K2Se5 in C2/m, (110) surface, 12.3 Å film / GW (G₀W₀@r2SCAN) / computed smallest direct gap 2.740 eV
tetragonal lithium aluminium oxide (LiAlO$_2$) in No. 122 / DD-RSH-CAM / computed smallest direct gap 9.709 eV
As4Se5 in P21/m / HSE06+D3(BJ) / computed smallest direct gap 2.005 eV / hole mass (harmonic mean over directions) 0.666 m_e
tetragonal Cs$_3$RbN$_6$I$_2$ in No. 75 / DD-RSH-CAM / computed smallest direct gap 7.005 eV
zinc-blende ZnS, -0.8% equibiaxial strain in (110) / DD-RSH-CAM / computed smallest direct gap 4.056 eV; vs experiment: unstrained ZnS (β, F-43m): band gap = 3.54 eV (300 K)
rhombohedral Sc$_6$WO$_{12}$ in No. 148 / evGW0@PBEsol / computed smallest direct gap 5.233 eV
tetragonal lead(II) titanate in No. 99, +2% axial strain along [100] at fixed cross-section / evGW0@r2SCAN / computed smallest direct gap 4.066 eV
monoclinic Sb$_4$O$_2$S$_2$TeSe in No. 8, -2% strain applied along the [010] axis / DD-RSH-CAM / computed smallest direct gap 1.161 eV
tetragonal Rb$_2$SrCdP$_2$ in No. 115 / vdW-DF3-opt2 / computed smallest direct gap 0.785 eV
orthorhombic In$_3$Al$_2$P$_4$Sb in No. 44 / DD-r2SCANH / computed smallest direct gap 1.542 eV
triclinic MgLiCuSnSTe$_3$ in No. 1 / GW (G₀W₀@r2SCAN) / computed smallest direct gap 1.320 eV / median energy of the optical transitions 4.893 eV
GeSi3 in P3m1 / B1WC / computed smallest direct gap 1.479 eV
monoclinic SrLaAgSe$_3$ in No. 11 / mBEEF / computed smallest direct gap 1.676 eV
Al2Se5 in C2/m, at 4.5 GPa / r2SCAN+D3(BJ) / computed smallest direct gap 1.868 eV
Cd6SeSTe4 in C2, monoclinic / hybrid DFT (HSE06) / computed smallest direct gap 0.926 eV
Ag6SnSO8 in I41/amd, +2% biaxial strain in the (110) plane / hybrid DFT (HSE06) / computed smallest direct gap 0.587 eV
spinel zinc gallium oxide, -1% strain applied along the [111] axis / OFR2 / computed smallest direct gap 2.744 eV
trigonal ordered Mg$_{0.25}$Zn$_{0.75}$O in No. 156, +2.25% strain applied along the [0001] axis / WC / computed smallest direct gap 1.251 eV; vs experiment: Mg0.25Zn0.75O (alloy, P63mc): band gap = 3.83 eV (film, optical absorption)
InGaBi2 in I-42d, (110) surface, 9.2 Å film / DFT-PBEsol / computed smallest direct gap 0.214 eV
monoclinic RbSnInBr$_4$Cl$_2$ in No. 5, -2.4% equibiaxial strain in (001) / hybrid DFT (HSE06) / computed smallest direct gap 3.300 eV
monoclinic aurous bromide (AuBr) in No. 12, at the lattice parameters of AuI / DD-RSH-CAM / computed smallest direct gap 3.099 eV
CdZn2SSe2 in Imm2, on the lattice of MgZn2SSe2 / DFT (r2SCAN) / computed smallest direct gap 1.696 eV
rhombohedral caesium hexachloroniobate(V) (CsNbCl$_6$) in No. 148, at 8 gigapascals / AM05 / computed smallest direct gap 2.115 eV
monoclinic silicon(IV) oxide (SiO$_2$) in No. 5 / hybrid DFT (HSE06) / computed smallest direct gap 7.533 eV; vs experiment: SiO2 (P42/mnm): optical gap = 8.75 eV (single crystal, 290 K, optical absorption threshold)
tetragonal Ca$_4$BiSe$_2$Cl in No. 139 / B1WC / computed smallest direct gap 1.947 eV
zircon-type yttrium vanadate / SCAN+rVV10 / computed smallest direct gap 3.300 eV; vs experiment: band gap = 3.7 eV (host lattice of activated phosphor)
rhombohedral LiCuHfBr$_6$ in No. 146, [1$\bar{1}$00]–[0001] shear strain: +0.75% / DD-PBE0 / computed smallest direct gap 4.200 eV
rhombohedral Mg$_2$InAl$_3$O$_8$ in No. 166 / evGW0@r2SCAN / computed smallest direct gap 6.363 eV
monoclinic dicalcium diarsenate (Ca$_2$As$_2$O$_7$) in No. 12, at the lattice parameters of Ca$_2$Ta$_2$O$_7$ / DFT (r2SCAN) / computed smallest direct gap 3.763 eV
triclinic MgZnSeS in No. 1, biaxially strained by +2.4% in the (001) plane, cell otherwise fixed / B3LYP / computed smallest direct gap 3.111 eV
tetragonal AuGeP$_2$(1 1 0) slab in No. 122, slab thickness = 7.8 Å / optB88-vdW (remark: doubtful: the gap is so narrow that the bands may be crossed or inverted) / computed smallest direct gap 0.248 eV
cotunnite hafnium(IV) oxide in No. 62, -3% axial strain along [010] at fixed cross-section / HSEsol / computed smallest direct gap 4.586 eV; vs experiment: unstrained HfO2 (monoclinic, P21/c): smallest direct gap = 5.61 eV (powder, 300 K, diffuse reflectance)